With revTPSS, we obtain for Fe5SiB2 (space group I4/mcm) a volume of 9.4 Å³/atom.
With r²SCAN, we obtain for Ir4Rh3Co2 (space group C2/m) a volume of 13.5 Å³/atom.
With r²SCAN, we obtain for Ga3LiAs2Te2 (space group P-4m2) a volume of 26.0 Å³/atom.
With r2SCAN+rVV10, we obtain for EuBr2F (space group P6_3/mmc) a volume of 24.5 Å³/atom.
Calculations on SnRh3Mg3 (space group R-3m) with r²SCAN yield a volume of 17.0 Å³/atom.
With r2SCAN+rVV10, we obtain for RbBaNbS4 (space group P21/m) a volume of 30.7 Å³/atom.
With PET-OMat-S (machine-learned potential), we obtain for FeKO6I (space group P312) (pressurized to 5 GPa) a volume of 14.2 Å³/atom.
Calculations on C16H14FeN6S4 (space group P-1) with r2SCAN+rVV10 yield a volume of 11.8 Å³/atom. In the lab, C16H14FeN6S4 (P-1) shows a volume of 12.38 Å³/atom (293 K, diffraction).